Simulation summary

r2SCAN+rVV10 run on MoLaF7 in No. 59 finished: mass density = 5.06 g cm⁻³, atomisation energy per atom = 5.32 eV/atom
r2SCAN+rVV10 run on ZnMn2Li3As3 in No. 156 finished: atomic volume = 17.6 A^3/atom
hybrid DFT (HSE06) run on ZnY2S4 thiospinel finished: theoretical E_g^dir = 1.67 eV, mass density = 3.72 g cm⁻³, energy relative to the most stable decomposition products = 56 meV/atom
MS2 run on Cs2Zn3ZrF12 in R-3m (remark: doubtful: it includes the strain energy of another functional's geometry) finished: enthalpy of formation = -2.75 eV/atom
DFT (r2SCAN) run on Ca2PCl in No. 166 finished: ion-clamped dielectric constant (r²SCAN) = 5.00
DFT (PBE) run on ScAg2 in I4/mmm, (110) surface, 7.6 Å film finished: WF = 3.98 eV
MACE-MPA-0 (machine-learned potential) run on W2TaGe2Si4 in No. 8, (0 1 0)-oriented surface, slab thickness = 4.6 Å finished: γ_surf = 1.54 J/m^2
r2SCAN, for the best-conducting or the mean polarisation run on CaNi2Si2 in I4/mmm finished: lowest plasmon excitation energy (polarization-averaged or polarized along the best-conducting direction) = 16.70 eV
DFT (r2SCAN) run on Au7La2Sb3 in No. 155 finished: atomic volume = 23.2 A^3/atom
PET-OMAD-S (machine-learned potential) run on antifluorite Mg2Ge in No. 225 (remark: without LO-TO splitting) finished: ω_max(Γ) = 249 cm-1
VASP (PBEsol with hybrid band edges) run on As-doped MoS2 (10^18.35 cm⁻³) grown at 1000 °C with an anion share of 1 finished: base-10 logarithm of the hole concentration per cm³ = 17.15, thermal ionisation energy of the acceptor = 0.196 eV, chemical-potential supersaturation = 0.922 eV
PBE+D3(BJ) run on ordered WS1.5Se0.5 in No. 6, 2D slab, 1 layer thick finished: energy of cleavage = 0.56 J/m^2
r2SCAN, static, by perturbation theory run on AgNbCl6 in P312 finished: powder-averaged static SHG coefficient = 33.21 pm/V, max. static d_eff (all polarizations parallel) = 48.12 pm/V
DFT (r2SCAN) run on Al2IrTc in No. 225 finished: net magnetization = 0.00 μB/atom
DFT (r2SCAN) run on RuCsO3 in No. 194 finished: net magnetization = 0.00 μB/atom
DFT (r2SCAN) run on K2Cu3ScO6 in R-3m finished: mass density = 3.53 g cm⁻³, energy relative to the most stable decomposition products = 63 meV/atom, atomisation energy per atom = 4.46 eV/atom
PET-OMAD-S (machine-learned potential) run on NiCo3Si8 in No. 47, (001)-plane biaxial strain: +3% finished: energy relative to the unstrained structure = 20.00 meV/atom, ⟨σ_∥⟩ (tension positive) = 7.610 GPa
r2SCAN+rVV10 run on PtPoO4 in P21/c finished: enthalpy of formation = -0.91 eV/atom
DFT (r2SCAN) run on BaCaRh2H6 in P4mm finished: atomic volume = 11.0 A^3/atom
DFT (PBE) run on V2TaCN2 in No. 156 finished: average DOS within approximately ±0.2 eV of the Fermi level = 0.504 states/eV per atom
DFT (r2SCAN) run on Zr2CrH6 in I4/mmm, no spin finished: enthalpy of formation = -0.35 eV/atom
DFT (PBEsol) run on ordered ZnS0.5Se0.5 in No. 156, (0001)-plane biaxial strain: +1.6% finished: K_0 = 65 GPa
DFT (r2SCAN) run on ordered Cs0.5Rb0.5VF3 in No. 187 finished: net magnetization = 0.00 μB/atom
r2SCAN+rVV10 run on SbO5As in No. 15 finished: conduction-band effective mass = 0.44 m0
DFT (LDA) run on zinc-blende ZnSe finished: K_0 = 72 GPa [measured: bulk modulus 62.4 GPa (zincblende)]
r2SCAN+U run on cubic VSrO3 in No. 221 finished: maximum on-site magnetic moment = 0.87 μ_B, saturation magnetisation μ_0M_s = 0.21 T, magnitude of the spin polarization at the Fermi level = 100 %
DFT (r2SCAN) run on ScCa3Ge4 in No. 25 finished: maximum on-site magnetic moment = 0.21 μ_B, saturation magnetisation μ_0M_s = 0.00 T, magnitude of the spin polarization at the Fermi level = 0.0 %, E(lowest non-FM order) − E(FM) = -4.6 meV per magnetic atom
modified Tersoff (force field) run on hexagonal diamond Si in No. 194, under uniaxial strain of +1% in the [11-20] direction finished: atomic volume = 20.2 A^3/atom [measured: unstrained Si (Fd-3m): volume 20.02 Å³/atom (298 K, diffraction)]
DFT (r2SCAN) run on CaSi2 in No. 139 finished: average DOS within approximately ±0.2 eV of the Fermi level = 0.360 states/eV per atom, average electron speed at the Fermi level = 6.899 10⁵ m/s
PBEsol, on the structure from r2SCAN+rVV10 run on Cd2Cl3 in C2/m finished: PBEsol high-frequency dielectric constant = 3.98
DFT (r2SCAN) run on CaSi3 in No. 139 finished: mass density = 2.79 g cm⁻³, energy relative to the most stable decomposition products = 167 meV/atom, total density of states (TDOS) at E_F = 0.27 per eV per atom
DFT (r2SCAN) run on AuCs4Sb in No. 63 finished: net magnetization = 0.00 μB/atom